First-principles data

Task: estimate the r²SCAN result for Hf3PaLi4S8 (space group R-3m).
Answer: atomic volume 18.0 Å3/atom

Task: estimate the r²SCAN result for TcUCd2O8 (space group Cmmm).
Answer: atomic volume 13.3 Å3/atom

Q: What does PET-MAD-S 1.6 (machine-learned potential) give for Sn6Si3C (space group I-4m2) (at 4 GPa)?
A: The atomic volume is 24.6 Å3/atom.

Q: What does r²SCAN give for InCo2Hf2 (space group Immm)?
A: The atomic volume is 16.9 Å3/atom.

Q: What does PET-MAD-S 1.6+D3(BJ) (machine-learned potential) give for Hf2ZrSn2Se10 (space group P-3m1) (-1% biaxial strain in the (0001) plane)?
A: The atomic volume is 25.3 Å3/atom.

Task: estimate the r²SCAN+U result for Ag3NiP2O8 (space group C2/m).
Answer: atomic volume 11.7 Å3/atom

Task: estimate the GGA-PBEsol result for ordered Sn0.125Ge0.875 (space group P-4m2).
Answer: atomic volume 24.3 Å3/atom

Task: estimate the GGA-PBEsol result for Li3V2Sb4 (space group P63/mmc).
Answer: atomic volume 19.0 Å3/atom

Task: estimate the r²SCAN+rVV10 result for ordered In0.25Ga0.25Al0.5Sb (space group I-4).
Answer: atomic volume 30.2 Å3/atom

Task: estimate the r²SCAN result for CaTi2O5 (space group Pmmn).
Answer: atomic volume 12.8 Å3/atom

Q: What does r²SCAN+U give for VTiLa2O6 (space group P21/c)?
A: The atomic volume is 12.4 Å3/atom.

Q: What does r²SCAN give for Ta5ZrC3Ge3 (space group P3m1)?
A: The atomic volume is 17.3 Å3/atom.

Task: estimate the r²SCAN result for Ga2ZnRh4Cr (space group P4/mmm).
Answer: atomic volume 13.4 Å3/atom

Q: What does r²SCAN+rVV10 give for MgSc2Te4 (space group R-3m)?
A: The atomic volume is 28.9 Å3/atom.

Q: What does r²SCAN give for MnAg2CO2F6 (space group C2/m)?
A: The atomic volume is 13.2 Å3/atom.

Q: What does GGA-PBEsol give for GaMgPr (space group P-62m)?
A: The atomic volume is 23.9 Å3/atom.
Experimentally, it has a volume of 24.39 Å³/atom (diffraction).

Task: estimate the r²SCAN result for Al12NiCu (space group R-3) (-1% uniaxial strain along [11-20]).
Answer: atomic volume 14.9 Å3/atom

Task: estimate the r²SCAN result for Ir2Pd3RuSi3 (space group Ima2).
Answer: atomic volume 14.1 Å3/atom

Q: What does r²SCAN give for ZnPd3Sc4 (space group P4/mmm)?
A: The atomic volume is 18.0 Å3/atom.

Q: What does r²SCAN give for CuIn2F8 (space group C2/m)?
A: The atomic volume is 12.6 Å3/atom.

Q: What does HSE06+D3(BJ) give for PO2 (space group C2)?
A: The atomic volume is 15.8 Å3/atom.

Q: What does r²SCAN give for Ga2Au3Mg2 (space group C2/m)?
A: The atomic volume is 18.7 Å3/atom.

Task: estimate the r²SCAN+U result for RuFeRaO6 (space group P312).
Answer: atomic volume 14.7 Å3/atom

Task: estimate the HSE03 result for NiIr2W3 (space group P4/mmm).
Answer: atomic volume 14.2 Å3/atom

Task: estimate the r²SCAN result for ScInS2 (space group R3m).
Answer: atomic volume 22.7 Å3/atom

Task: estimate the r²SCAN result for Tm3CS2 (space group Immm).
Answer: atomic volume 18.6 Å3/atom

Task: estimate the r²SCAN+rVV10 result for In5AlCl8 (space group F-43m).
Answer: atomic volume 33.9 Å3/atom

Task: estimate the r²SCAN result for AlGaPt (space group P4/nmm).
Answer: atomic volume 17.2 Å3/atom

Q: What does r²SCAN+D4 give for Y3GeN2 (space group P63/mmc)?
A: The atomic volume is 17.5 Å3/atom.

Q: What does r²SCAN+rVV10 give for Na2CdUSe4 (space group P2/m)?
A: The atomic volume is 24.9 Å3/atom.

Task: estimate the r²SCAN+rVV10 result for Ga2Cu9Pt4Ir (space group P4/mmm).
Answer: atomic volume 12.9 Å3/atom

Q: What does r²SCAN give for Cu2Ca3O5 (space group Immm)?
A: The atomic volume is 12.1 Å3/atom.